First-principles data

We ran r2SCAN+rVV10 on caesium hexafluoroplatinate(IV) in P-3m1 and found that its mass density is 5.92 g cm⁻³ and its cohesive energy (E_coh) is 3.89 eV per atom. When magnesium germanium nitride in R3m is calculated with PBEsol, the calculated min. direct gap is 0.201 eV. Measurements on MgGeN2 (Pna21) find a band gap of 4.28 eV (film, optical transmittance). We ran r²SCAN on SiP2H2 in Fdd2 and found that its mass density is 1.88 g cm⁻³, its energy relative to competing phases is 31 meV per atom and its cohesive energy (E_coh) is 3.29 eV per atom. We ran PBEsol on MgAl2GeN4 in I-4 and found that its mean atomic volume is 11.1 Å³ per atom. We ran r2SCAN, by a search for non-collinear orders on TlMnScSe3 in R3m and found that its net magnetic moment (non-collinear calculation) is 0.00 μB per formula unit. When RuAs2O6 in P-31m is calculated with r²SCAN, the electronic contribution to the dielectric constant from r2SCAN is 6.62. We ran r2SCAN+rVV10 on Ba3Hf3Ge2S11 in P-1 and found that its mass density is 5.19 g cm⁻³ and its cohesive energy (E_coh) is 5.32 eV per atom. We ran PBEsol on Cu3Al in P63/mmc and found that its electrical resistivity of a square nanowire 8 nm wide at room temperature is 11.6 μΩ-cm. We ran r²SCAN on strontium zincate in P4/mmm and found that its mass density is 5.58 g cm⁻³, its energy relative to competing phases is 164 meV per atom and its cohesive energy (E_coh) is 4.40 eV per atom. When BGaAl2N4 in I-4 is calculated with PBEsol, the S-wave velocity of the polycrystalline material is 5.853 km/s and the θD^el is 916.5 K. When LaAlH6 in R-3m is calculated with HSE06, the calculated smallest direct band-gap energy Eg,dir is 4.04 eV. When SmVO4 in I41/amd is calculated with r²SCAN, the electronic part of the relative permittivity (εel) is 3.95, the lowest optical phonon frequency is 87 1/cm, the highest Γ-point phonon frequency including LO–TO splitting is 960 1/cm and the Reststrahlen band width (Re ε < 0) within 770–1250 cm⁻¹ is 113 1/cm. We ran PBEsol on NiSi3P4 in I-42m (-1% (001) biaxial strain) and found that its lowest q = 0 optical phonon frequency ν_opt (minus sign if imaginary) is 128.5 1/cm, its κl,avg (300 K) is 35.63 W/(m·K), its basal-plane (⊥ c) lattice thermal conductivity at room temperature is 36.34 W/(m·K), its lattice contribution to the c-axis thermal conductivity at room temperature is 34.21 W/(m·K) and its lattice thermal conductivity (κxx + κyy + κzz)/3 at room temperature with one isotope per element is 36.80 W/(m·K). In the lab, unstrained NiSi3P4 (I-42m) shows a thermal conductivity of 10 W/(m K) (polycrystal, 300 K, PPMS thermal transport option). We ran LDA on a sheet of Si3C5 in Cm (2 layers) and found that its energy of cleavage is 0.25 J/m^2. We ran HSE06 on CsYS2 in P63/mmc and found that its calculated smallest direct band-gap energy Eg,dir is 3.81 eV. When PbCuI3 in R3m is calculated with r2SCAN+rVV10, the net spin moment is 0.00 μB/atom. When LiMg2AlTe4 in I-4 is calculated with r2SCAN+rVV10, the calculated electronic band gap is 2.76 eV. We ran r²SCAN on Ag2SnTe3 in Cc and found that its net spin moment is 0.00 μB/atom. We ran rSCAN on smithsonite (zinc(II) carbonate) in R-3c and found that its direction-averaged hole mass mh (harmonic mean) is 1.675 m0. We ran r²SCAN on pyrite-type rhodium(IV) oxide and found that its solar absorptance of a flat surface is 62 % and its luminous transmittance in daylight (200 nm film) is 1 %. We ran r²SCAN on LiNiSb2 in P-3m1 and found that its mean atomic volume is 20.1 Å³ per atom. When half-Heusler MgNiBi is calculated with PBEsol with the coupling to phonons, the linear specific heat coefficient is 4.31 mJ/(mol K²). We ran PBEsol+DMFT at 600 K with U = 6.5 eV, paramagnetic on Sr2MgMn2P2O2 in I4/mmm (u: 6.5, double counting: following, kelvin: 600) and found that its DMFT-calculated electronic gap of the paramagnet is 1.0 eV, its largest dynamically screened local magnetic moment along a single axis in the paramagnetic phase (DMFT) is 4.5 Bohr magnetons and its maximum root-mean-square z component of the instantaneous local moment in DMFT is 4.52 Bohr magnetons. When CuMn2F6 in Cmmm is calculated with r2SCAN+U, the mass density is 3.61 g cm⁻³, the energy relative to competing phases is 96 meV per atom and the DOS at EF is 0.12 per eV per atom.